First-principles data

- Sc2Ru3Al [Cmmm]: r²SCAN dNN(Ru–Al) 2.65 Å, dNN(Sc–Ru) 2.68 Å
- Ca3ZnAl4O10 [Pca21]: r²SCAN (remark: signs depend on the cell's orientation) ionic Pockels coefficient r33 -0.24 pm/V, ionic Pockels coefficient r51 0.19 pm/V, ionic Pockels coefficient r13 -0.15 pm/V, ionic Pockels coefficient r23 0.20 pm/V, ionic Pockels coefficient r42 0.11 pm/V
- Be2BrCl3 [Cm]: r2SCAN+rVV10 conduction-band effective mass 0.61 m_e
- CuMnGaO4 [P4122]: r2SCAN+U second-order elastic constant C11 276 GPa, second-order elastic constant C12 110 GPa, second-order elastic constant C13 148 GPa, second-order elastic constant C33 239 GPa, second-order elastic constant C44 82.3 GPa, second-order elastic constant C66 47.8 GPa
- Ba3GaSn2O9 [P-3m1]: r²SCAN total spin magnetic moment with spin-orbit coupling 1.00 μB per formula unit
- Y12Ni6Te [Im-3]: r²SCAN average QTAIM charge of Ni -1.96 e, average QTAIM charge of Te -1.73 e
- L12 TiRh3, -3% uniaxial strain along [111]: HSE03 DOS within ~0.2 eV of EF 0.643 states/eV per atom, average electron speed at the Fermi level 5.318 10⁵ m/s, strain energy Es 18.50 meV per atom, σ (uniaxial, tension positive) -14.60 GPa
- CeH2CP2O6 [C2/m]: r2SCAN+U modulus of rigidity 28.8 GPa, Young's modulus 71.8 GPa, negative ratio of transverse to axial strain 0.25, crystal density 3.65 g cm⁻³, bulk modulus under hydrostatic loading 44.9 GPa, universal elastic anisotropy index 0.84
- Na2Y2O(BO3)2 [P21/c]: r²SCAN occupation n_4d per Y atom 1.1, mean energy of the filled yttrium 4d states measured from the valence band edge -2.59 eV, occupation n_2p per B atom 1.1, mean energy of the filled boron 2p states measured from the valence band edge -4.23 eV, occupation n_2p per O atom 5.0, mean energy of the filled oxygen 2p states measured from the valence band edge -2.27 eV
- Al6As5Sb [P-4m2]: PBEsol ΔEf -0.4 eV per atom
- scheelite-type AgIO4: HSE06 + SOC intrinsic carrier density at 900 K 1.1e+16 cm^-3
- ScInSe2 [R-3m], neutral Se vacancy, Se-rich: r2SCAN+rVV10 E_form 3.5 eV
- Bi2MnS4 [Fd-3m]: r2SCAN+rVV10 volume per atom 25 Å^3/atom
- MgCd3Te4 [Amm2], (010) face, half a layer of Cd2Te2 termination above MgCdTe2: r2SCAN+rVV10 surface energy σ 0.5 J/m²
- ZrS3 [P21/m]: MACE-MPA-0+D3(BJ) (machine-learned potential) lowest Γ-point phonon frequency excluding acoustic modes (imaginary reported as negative) 63.24 cm⁻¹
- CaCuScTe3 [P21/m]: r2SCAN+rVV10 second-order elastic constant C44 25.0 GPa, second-order elastic constant C55 21.4 GPa, second-order elastic constant C66 34.8 GPa, second-order elastic constant C15 -4.3 GPa, second-order elastic constant C25 -2.5 GPa, second-order elastic constant C35 5.4 GPa
- CaHgF4 [P4/mmm], 1 + 1 superlattice: PBEsol average high-frequency dielectric constant 2.925, average κL at room temperature 2.562 W/(m·K), lattice thermal conductivity perpendicular to the c axis at room temperature 2.699 W/(m·K), lattice thermal conductivity parallel to c (300 K) 2.289 W/(m·K), average lattice thermal conductivity of the isotopically pure crystal at room temperature 2.565 W/(m·K), static refractive index n(0) averaged over directions 1.710
- rutile GeO2 [P42/mnm], +2% uniaxial strain along [110], other dimensions held: r²SCAN lowest Γ-point phonon frequency excluding acoustic modes (imaginary reported as negative) 173.1 cm⁻¹, average high-frequency dielectric constant 4.069, static refractive index n(0) averaged over directions 2.017 [measured: unstrained GeO2 (P42/mnm): electronic permittivity 4.1 (in the basal plane); unstrained GeO2 (tetragonal, rutile, P42/mnm): refractive index 2.05]
- Sc2MgPt4Zn [R-3m]: r²SCAN scandium electric field gradient (Vzz) 0.14 ×10²¹ V/m², scandium electric field gradient (EFG) asymmetry parameter 0.00, abs(CQ) for Sc 0.724 MHz, Sc NQR frequency ν_NQR (highest line) 0.155 MHz, magnesium electric field gradient (Vzz) 0.00 ×10²¹ V/m², zinc electric field gradient (Vzz) -0.24 ×10²¹ V/m²
- Cd3PCl3 [Pm]: HSE06 (remark: without LO-TO splitting) top zone-centre optical mode 352 cm⁻¹
- ScCo5P3 [Pnma]: r²SCAN volume per atom 11 Å^3/atom
- MgPd3P [P21/m], (010) face, 5.9 Å film: r²SCAN surface energy σ 1.1 J/m²
- WTeCl9 [P-1]: r2SCAN+U+rVV10 energy above the convex hull 6 meV per atom, crystal density 3.55 g cm⁻³
- Cs2RbAlAs2 [Ibam]: r2SCAN+rVV10 Pugh's ratio B/G 1.76, longitudinal wave speed cL 2.75 km s⁻¹, S-wave velocity VS 1.56 km s⁻¹, average elastic wave velocity vm 1.74 km s⁻¹, Debye characteristic temperature 158 K, minimum phonon thermal conductivity 0.30 W/(m·K)